Compound & Symmetry & Case & experimental value & Method & Remark & Compression modulus [GPa] \\
\hline
NaSrP & P-62m & - & - & r2SCAN+rVV10 & - & 42 \\
Bi$_{6}$TaO$_{12}$ & R-3 & - & - & r2SCAN+rVV10 & - & 91 \\
TiNb$_{3}$Ga$_{2}$ & Cmmm & - & - & PET-OMAD-S (machine-learned potential) & - & 142 \\
Ti3Pd4Si4 & Immm & - & - & MACE-MPA-0 (machine-learned potential) & - & 151 \\
SrCr$_{2}$O$_{4}$ & P2$_{1}$/m & - & - & r2SCAN+U & - & 149 \\
Hf2CuN & Cmcm & - & - & DFT (r2SCAN) & - & 180 \\
Pd4Pt4Bi & I4/mmm & - & - & DFT (r2SCAN) & - & 195 \\
TaNi$_{2}$Te$_{2}$S & P2$_{1}$/m & - & - & r2SCAN+rVV10 & - & 40 \\
Sr$_{3}$Ag$_{2}$Fe$_{2}$O$_{5}$Se$_{2}$ & I4/mmm & - & - & DFT (r2SCAN) & - & 92 \\
ScMnSi$_{2}$ & Pbam & - & - & DFT (r2SCAN) & - & 106 \\
B1 InN & - & - & bulk modulus = 170 GPa & DFT (LDA) & - & 181 \\
La3Ni2O7 & I4/mmm & - & La3Ni2O7 (bilayer Ruddlesden-Popper (2222), Cmcm): bulk modulus = 143.6 GPa (single crystal, high-pressure single-crystal XRD) & r2SCAN+U & - & 173 \\
Ce3As2N2 & R-3m & - & - & DFT (r2SCAN) & - & 95 \\
AuAg$_{2}$Zn & I4/mmm & - & - & DFT (PBEsol) & - & 130 \\
Ge$_{2}$O(BO$_{3}$)$_{2}$ & Cm & - & - & DFT (r2SCAN) & - & 14 \\
CeNd$_{2}$Os$_{2}$ & Immm & - & - & DFT (r2SCAN) & - & 96 \\
KLi$_{11}$Au$_{6}$Sn$_{6}$ & P-3m1 & - & - & r2SCAN+rVV10 & - & 46 \\
V$_{2}$RhPt & Cmmm & - & - & DFT (PBEsol) & - & 262 \\
W$_{2}$TaMo$_{3}$ & P4mm & - & - & hybrid DFT (HSE06) & - & 290 \\
Bi$_{6}$WO$_{12}$ & R-3 & - & - & SevenNet-0 (machine-learned potential) & - & 71 \\
CTiV & P3m1 & 1 + 1 superlattice & - & GFN1-xTB (tight binding) & doubtful: the cell is unstable against strain in DFT & 163 \\
TbAuGe & P63mc & - & - & DFT (r2SCAN) & - & 102 \\
huntite-type TbGa$_{3}$(BO$_{3}$)$_{4}$ & - & - & - & DFT (r2SCAN) & - & 197 \\
ordered CuIn$_{0.5}$Al$_{0.5}$SSe & P1 & - & - & MACE-MPA-0 (machine-learned potential) & - & 62 \\
TaGe & Fm-3m & - & - & PET-OMAD-S (machine-learned potential) & - & 145 \\
BaPt$_{4}$Sn$_{12}$ & Im-3 & - & - & DFT (r2SCAN) & - & 83 \\
Na3O(N3) & P4/mbm & - & - & r2SCAN+rVV10 & - & 37 \\
Ba$_{2}$GaTe$_{4}$ & P2$_{1}$/m & - & - & DFT (PBEsol) & - & 28 \\
VPt & P4/mmm & - & - & DFT (r2SCAN) & - & 223 \\
ordered Ba$_{0.5}$Sr$_{0.5}$Nb$_{2}$O$_{6}$ & P2/m & - & - & DFT (PBEsol) & - & 124 \\
As$_{2}$Te$_{3}$ & R3c & - & As2Te3 (C2/m): bulk modulus = 24 GPa (powder, high-pressure X-ray diffraction) & r2SCAN+D4 & - & 14 \\
Ba3V2O8 & R-3m & - & - & r2SCAN+rVV10 & - & 84 \\